Calculated properties

YO2 [P-1, No. 2]
functional: DFT (r2SCAN)
mean on site force constant (Y): 232 N/m
mean on site force constant (O): 196 N/m

HfZrRh2Sb2 [R3m, No. 160]
functional: DFT (r2SCAN)
remark: signs depend on the cell's orientation
piezoelectric stress coefficient (e15): 0.16 C/m²
piezoelectric stress coefficient (e22): 0.22 C/m²
piezoelectric stress coefficient (e31): 0.16 C/m²
piezoelectric stress coefficient (e33): -0.31 C/m²

Cu5S4Te [R3m]
functional: MACE-MPA-0 (machine-learned potential)
formation energy: -0.2 eV/atom

interstitial hydrogen impurity at the interface between Mo(110) and 4H-SiC(0001), 2D concentration of 1.22×10¹⁴ atoms per cm²
functional: DFT (r2SCAN)
remark: a lone dopant may differ; an idealized interface; this method failed its lab check on Si and Ge
shift of the electron barrier (doped less clean): 0.02 eV

K5BrO6 [C2/m, No. 12]
functional: DFT (r2SCAN)
computed band gap: 1.3 eV

Hg2GeSe4 [I-42m, No. 121], (001) slab
functional: r²SCAN+rVV10
surface energy: 0.3 J/m2

In5SnBi [P4/mmm, No. 123]
functional: DFT (r2SCAN)
remark: metallic, and in good metals electrons carry most of the heat
bulk over shear modulus: 7.07
longitudinal sound speed: 2.59 km/s
transverse sound speed: 0.89 km/s
mean sound speed: 1.02 km/s
Debye temperature: 99 K
minimum lattice thermal conductivity: 0.26 W/(m K)

Ba2H2Br3Cl [Pm, No. 6]
functional: DFT (r2SCAN)
shear modulus (Hill average): 8.78 GPa
Young's modulus (Hill average): 23.87 GPa
energy of mixing from BaHBr2 and BaHCl2 in the P2/m structure: 6.962 meV/atom
Poisson's ratio (Hill average): 0.360
longitudinal speed of sound in a polycrystal: 3.135 km/s
transverse speed of sound in a polycrystal: 1.467 km/s

Cs3TlMg2I8 [P-3m1, No. 164]
functional: r²SCAN+rVV10
band centre from the valence band top (filled shells, I 5p): -1.10 eV

C6H20BGaO [P-1, No. 2]
functional: r²SCAN+rVV10 shifted to the HSE06 gap
onset of direct absorption at 1 per μm: 7.11 eV
computed onset above band gap: 0.05 eV
onset of direct absorption at 10 per μm: 7.45 eV
direct absorption at 589 nm: 0.00 per μm
efficiency of an ideal solar cell 0.5 μm thick by direct absorption: 0.0 %

CdTe(100) on MgO(100)
functional: r²SCAN+rVV10
work of separation: 0.423 J/m²
shortest distance across: 2.38 Å
interface dipole: 1.47 eV

HfTaSi [Pnma, No. 62], (103) slab
functional: DFT (r2SCAN)
work function: 4.1 eV

Mg2Zn3S3Te2 [R3m, No. 160]
functional: DFT-PBEsol
formation energy: -0.8 eV/atom

B2 ruthenium aluminide
functional: vdW-DF3-opt2
density of states within about 0.2 eV of the Fermi level: 0.797 states/eV per atom
mean Fermi velocity: 5.548 10⁵ m/s

ZnIn2Te3Se [P1, No. 1], Se monovacancy
functional: DD-RSH-CAM
transition level above valence band (+2/0): 0.39 eV
transition level below conduction band (+2/0): 1.50 eV
transition level above valence band (0/-2): 1.67 eV
transition level below conduction band (0/-2): 0.23 eV

LaBiOSe2 [P4/nmm, No. 129]
functional: HSE06 + spin-orbit coupling
undoped Seebeck coefficient (300 K): -225 μV/K
undoped Seebeck coefficient (600 K): -121 μV/K
undoped Seebeck coefficient (900 K): -87 μV/K

carbon dioxide [C2, No. 5]
functional: DFT (r2SCAN)
mean electron effective mass: 1.82 m_e

stannum indium sulfide [R3m, No. 160]
functional: DFT (r2SCAN)
gap slope with pressure: 76.3 meV/GPa
computed gap slope with log volume: -4.27 eV
computed least direct gap slope with log volume: -4.38 eV
hydrostatic bulk modulus: 55.9 GPa

C15 YIr2 [Fd-3m, No. 227]
functional: DFT-PBEsol
remark: without LO-TO splitting
highest zone-center phonon frequency: 225 cm-1

TeSe5 [C2, No. 5]
functional: r²SCAN+rVV10 and r²SCAN
elastic constant (C46): -10.1 GPa

KTl2Ni2F7 [I4/mmm]
functional: hybrid DFT (HSE06)
computed band gap: 4.9 eV

CaPbCdO2Cl2 [Cm, No. 8]
functional: r²SCAN shifted to the HSE06 gap
onset of direct absorption at 1 per μm: 4.14 eV
computed onset above band gap: 0.09 eV
onset of direct absorption at 10 per μm: 4.76 eV
direct absorption at 589 nm: 0.00 per μm
efficiency of an ideal solar cell 0.5 μm thick by direct absorption: 0.0 %

Y2Mo3Si4 [P21/c, No. 14]
functional: DFT (r2SCAN)
nearest neighbours (Si–Si): 2.52 Å
nearest neighbours (Mo–Si): 2.53 Å
nearest neighbours (Y–Si): 2.81 Å

Cu(100) on ferroelectric orthorhombic HfO2(100)
functional: r²SCAN+rVV10
remark: this method failed a lab check: work of separation
work of separation: 1.14 J/m²

LaRhGa5 [P4/mmm, No. 123]
functional: DFT (r2SCAN)
formation energy: -0.6 eV/atom

BaCrCoP2 [I-4m2]
functional: DFT (r2SCAN)
interband ε2 (3 eV): 8.1
interband ε2 (5 eV): 8.7

MgPt7As2 [I4/mmm, No. 139]
functional: DFT (r2SCAN)
quadrupole coupling size (As): 8.22 MHz
highest NQR line (As): 4.11 MHz

KBeAs [P63/mmc, No. 194], (0001) slab
functional: r²SCAN+rVV10
surface energy: 0.7 J/m2

LaYSe3 [Pnma], (101) surface, ending in La (out of LaSe2) over 2 Se (out of LaSe2) and Se, from the bulk band edges
functional: r²SCAN+rVV10
surface ionization energy: 4.6 eV

W2P [P4/nmm, No. 129]
functional: vdW-DF-cx
formation energy: -0.2 eV/atom

C4H16In2N2S7Sb2 [C2/c, No. 15]
functional: r²SCAN+rVV10
volume: 14 Å³/atom
experimental value: volume = 14.63 Å³/atom (296 K, diffraction)

La4Au3Ga [Pmm2, No. 25]
functional: hybrid DFT (HSE06)
formation energy: -0.8 eV/atom